We ran r2SCAN on CaCuF₅ [P2₁/c, no. 14] and found that its electron effective mass m* is 5.50 m₀.

When the (210) surface plane of BiNb₇ [Pm3̄, no. 200] is calculated with r2SCAN, the surface formation energy is 2.17 J m-2.

We ran HSE06 on CaHfNa₂Te₄ [P2/m, no. 10] (at 6 GPa) and found that its calculated bandgap is 0.55 eV.

When CdCrO₅P [C2/c, no. 15] is calculated with r2SCAN+U, the net spin moment is 0.00 μB per atom.

When B2 GaIr is calculated with PET-MAD-S 1.6 (machine-learned potential), the structural energy difference relative to the Pnma form is -88.46 meV/atom.

When O₇Sb₂Zr₂ [P4₂/ncm, no. 138] is calculated with r2SCAN, the bulk elastic modulus is 162 GPa.

We ran r2SCAN with HSE06 band edges on Hf3Sc on amorphous ZrO2 (remark: a learned potential made the glass; doubtful) and found that its Schottky barrier Φ_p is 4.27 eV.

We ran PBEsol on MoN₆W₅ [P6̄m2, no. 187] and found that its DOS near E_F (about ±0.4 eV) is 0.517 states/eV per atom, its Voigt–Reuss–Hill shear modulus is 176.5 GPa, its VRH Young's modulus is 461.1 GPa, its c11 is 675.7 GPa, its c12 is 202.2 GPa and its c13 is 272.4 GPa.

When TiO₂ (110) (P4₂/mnm) covered by Zn₃Mo₂O₉ (101) is calculated with r2SCAN+rVV10, the work of separation per unit area is 0.92 J m-2, the shortest interatomic distance across the interface is 1.80 Å and the interfacial dipole energy is -0.05 eV.

We ran r2SCAN+rVV10 with HSE06 band edges on I4/mcm W2B(001) on P-4m2 Ga2AsP(001) [zincblende (100)] (remark: this method failed a lab check: a barrier's change between two metals on one substrate) and found that its Schottky barrier Φ_n is 1.11 eV and its Schottky barrier Φ_p is 0.65 eV.

Measurements on MgP2Si (I-42d) find a band gap of 2.34 eV (chalcopyrite, UV-vis-NIR transmittance). We ran GW (G₀W₀@r2SCAN) on chalcopyrite MgP₂Si and found that its calculated bandgap is 2.34 eV.

When Ag₂AsMg₂P [P4mm, no. 99] (superlattice with 3/3 periodicity) is calculated with HSE06, the formation energy from the elements is -0.35 eV atom⁻¹.

When C₁₆F₄₈RuS₇ [Cm, no. 8] is calculated with HSE06, the calculated bandgap is 3.00 eV.

When Ga4SbAs3 [P-43m] is calculated with r2SCAN+rVV10, the volume per atom is 24.0 Å³ per atom.

When Al₈Ni₄Y [I4/mmm, no. 139] is calculated with r2SCAN, the unscreened free-carrier plasma energy ħω_p is 4.33 eV, the lowest principal unscreened plasma frequency is 3.99 eV, the position of the lowest plasmon resonance is 17.26 eV, the solar absorptance of an opaque sample is 42 %, the daylight transmittance of a 10 nm film is 25 % and the width of the energy range where the principal components of Re ε differ in sign is 0.00 eV.

When BaBiSb [P2₁/m, no. 11] is calculated with r2SCAN+rVV10, the imaginary dielectric function ε_2 (interband only) at 3 eV is 12 and the imaginary dielectric function ε_2 (interband only) at 5 eV is 7.1.